Calculated properties

[r2SCAN meta-GGA] Y5Zr (Amm2, orthorhombic): energy above hull = 85 meV/atom, cohesive energy = 4.30 eV/atom, states at Fermi level = 1.16 per eV per atom, unenhanced Sommerfeld coefficient = 16.44 mJ/(mol K²), density = 4.72 g/cm³
[r2SCAN meta-GGA] Ca2Rh3Pt (R-3m, rhombohedral): energy above hull = 0.0 meV/atom, cohesive energy = 4.99 eV/atom, states at Fermi level = 0.68 per eV per atom, unenhanced Sommerfeld coefficient = 9.60 mJ/(mol K²), density = 9.08 g/cm³, formation energy with spin-orbit coupling = -0.619 eV/atom
[r2SCAN meta-GGA] Ag2PbGeS4 (Ama2, orthorhombic): vibrational entropy (50 K) = 72.0 J/(mol K), vibrational entropy (100 K) = 144.8 J/(mol K), vibrational entropy (200 K) = 249.6 J/(mol K), vibrational entropy (298 K) = 321.6 J/(mol K), vibrational entropy (600 K) = 455.2 J/(mol K), vibrational entropy (1000 K) = 556.0 J/(mol K)
[r2SCAN meta-GGA] In2IrO6 (Pnnm, orthorhombic): isochoric heat capacity (50 K) = 30.6 J/(mol K), isochoric heat capacity (100 K) = 74.7 J/(mol K), isochoric heat capacity (200 K) = 136.8 J/(mol K), isochoric heat capacity (298 K) = 171.9 J/(mol K), isochoric heat capacity (600 K) = 207.9 J/(mol K), isochoric heat capacity (1000 K) = 217.8 J/(mol K)
[PBEsol+DMFT] SmCoSb2 (P4/nmm, tetragonal): electronic heat capacity coefficient γ = 17.704 mJ/(mol K²)
[r2SCAN meta-GGA] NaAg2PdCl8 (P2/m, monoclinic): energy above hull = 43 meV/atom, cohesive energy = 2.57 eV/atom, states at Fermi level = 0.15 per eV per atom, unenhanced Sommerfeld coefficient = 4.1 mJ/(mol K²), density = 3.69 g/cm³
[r2SCAN meta-GGA] Ti3PtN (Imma, orthorhombic): energy above hull = 0.0 meV/atom, cohesive energy = 6.26 eV/atom, states at Fermi level = 0.55 per eV per atom, unenhanced Sommerfeld coefficient = 6.45 mJ/(mol K²), density = 8.59 g/cm³, formation energy with spin-orbit coupling = -1.361 eV/atom
[r2SCAN meta-GGA] Heusler Pd2MnAl: isochoric heat capacity (50 K) = 28.8 J/(mol K), isochoric heat capacity (100 K) = 62.4 J/(mol K), isochoric heat capacity (200 K) = 86.8 J/(mol K), isochoric heat capacity (298 K) = 93.6 J/(mol K), isochoric heat capacity (600 K) = 98.0 J/(mol K), isochoric heat capacity (1000 K) = 99.2 J/(mol K)
[r2SCAN+U+rVV10] Cs3KMn2Br9 (P-3m1, trigonal): energy above hull = 43 meV/atom, states at Fermi level = 0.17 per eV per atom, unenhanced Sommerfeld coefficient = 6.0 mJ/(mol K²), density = 4.17 g/cm³
[PBEsol+DMFT] TaTiMn4B2 (Amm2, orthorhombic), +2.4% strain along the [100] axis, no transverse cell relaxation: electronic heat capacity coefficient γ = 35.232 mJ/(mol K²)
[GGA-PBEsol] magnesite (magnesium carbonate) (MgCO3) (R-3c, rhombohedral): lowest optical phonon at the zone centre (negative if imaginary) = 213.3 cm⁻¹, mean linear thermal expansion coefficient at 300 K = 10.90 10⁻⁶/K, mean Grüneisen parameter at 300 K = 1.323, heat capacity at constant pressure at 300 K = 76.50 J/(mol K), entropy at 298.15 K = 65.50 J/(mol K); vs experiment: linear thermal expansion coefficient 11 10⁻⁶/K (calcite, single value for anisotropic crystal), Grüneisen parameter 1.32 (magnesite, 298 K), heat capacity 75.5 J/(mol K) (298.15 K, evaluated table of thermochemical data), standard entropy 65.7 J/(mol K) (magnesite, 298.15 K)
[r2SCAN meta-GGA] Li2UO4 (Pnma): vibrational entropy (50 K) = 9.1 J/(mol K), vibrational entropy (100 K) = 33.6 J/(mol K), vibrational entropy (200 K) = 90.3 J/(mol K), vibrational entropy (298 K) = 139.3 J/(mol K), vibrational entropy (600 K) = 245.7 J/(mol K), vibrational entropy (1000 K) = 331.1 J/(mol K)
[r2SCAN+U+rVV10] K4MnBr6 (R-3c): isochoric heat capacity (50 K) = 148 J/(mol K), isochoric heat capacity (100 K) = 229 J/(mol K), isochoric heat capacity (200 K) = 262 J/(mol K), isochoric heat capacity (298 K) = 268 J/(mol K), isochoric heat capacity (600 K) = 273 J/(mol K), isochoric heat capacity (1000 K) = 274 J/(mol K)
[PBEsol+DMFT] Cr8B3C (C2, monoclinic): electronic heat capacity coefficient γ = 32.50 mJ/(mol K²)
[r2SCAN meta-GGA] Ba4O3F2 (C2/m, monoclinic): vibrational entropy (50 K) = 41.4 J/(mol K), vibrational entropy (100 K) = 114.3 J/(mol K), vibrational entropy (200 K) = 231.3 J/(mol K), vibrational entropy (298 K) = 312.3 J/(mol K), vibrational entropy (600 K) = 463.5 J/(mol K), vibrational entropy (1000 K) = 576.9 J/(mol K)
[r2SCAN meta-GGA] Ti5Si2As2 (Cmce, orthorhombic): energy above hull = 0.0 meV/atom, cohesive energy = 5.25 eV/atom, states at Fermi level = 0.34 per eV per atom, unenhanced Sommerfeld coefficient = 7.11 mJ/(mol K²), density = 5.23 g/cm³
[r2SCAN meta-GGA] Y2Co17H3 (R-3m, rhombohedral): energy above hull = 90 meV/atom, cohesive energy = 4.44 eV/atom, states at Fermi level = 0.77 per eV per atom, unenhanced Sommerfeld coefficient = 39.8 mJ/(mol K²), density = 8.11 g/cm³
[r2SCAN meta-GGA] Ag4Zn3 (P6/mmm, hexagonal): energy above hull = 52 meV/atom, cohesive energy = 2.26 eV/atom, states at Fermi level = 0.36 per eV per atom, unenhanced Sommerfeld coefficient = 5.88 mJ/(mol K²), density = 9.26 g/cm³
[PBEsol+DMFT] Ni5Ir (P4/mmm, tetragonal): electronic heat capacity coefficient γ = 67.08 mJ/(mol K²)
[r2SCAN meta-GGA] CuAu6Zn2 (C2/m, monoclinic): energy above hull = 11 meV/atom, cohesive energy = 3.17 eV/atom, states at Fermi level = 0.24 per eV per atom, unenhanced Sommerfeld coefficient = 5.04 mJ/(mol K²), density = 15.74 g/cm³, formation energy with spin-orbit coupling = -0.137 eV/atom
[PBEsol+DMFT] Sr2NbO4 (I4/mmm, tetragonal), under uniaxial strain of +2% in the [110] direction: electronic heat capacity coefficient γ = 12.684 mJ/(mol K²)
[r2SCAN meta-GGA] a-Co66Fe7B27 (at.%) (remark: a learned potential made the glass): vibrational entropy at 300 K = 2.78 k_B per atom, zero-point energy = 53.8 meV/atom
[r2SCAN meta-GGA] Sc12Co6Sb (Im-3, cubic): energy above hull = 42 meV/atom, cohesive energy = 4.46 eV/atom, states at Fermi level = 0.50 per eV per atom, unenhanced Sommerfeld coefficient = 22.4 mJ/(mol K²), density = 4.65 g/cm³, formation energy with spin-orbit coupling = -0.290 eV/atom
[PBEsol+DMFT] MgLaRhSi2 (I-4m2, tetragonal): electronic heat capacity coefficient γ = 4.195 mJ/(mol K²)